{"formula": "monoclinic dysprosium cobalt technetium oxide Dy₂CoTcO₆", "sg": "P2₁/c", "xc": "r2SCAN", "volume [Å³ per atom]": 11.4}
{"formula": "trigonal SrGaSiH", "sg": "P3m1", "xc": "PET-OMat-S (machine-learned potential)", "volume [Å³ per atom]": 19.0, "observed": "volume = 19.00 Å³/atom (diffraction)"}
{"formula": "tetragonal intermetallic TiTaAl₂", "sg": "I4/mmm", "xc": "r2SCAN", "volume [Å³ per atom]": 16.2}
{"formula": "cubic SrIrO₃", "xc": "r2SCAN", "volume [Å³ per atom]": 12.4}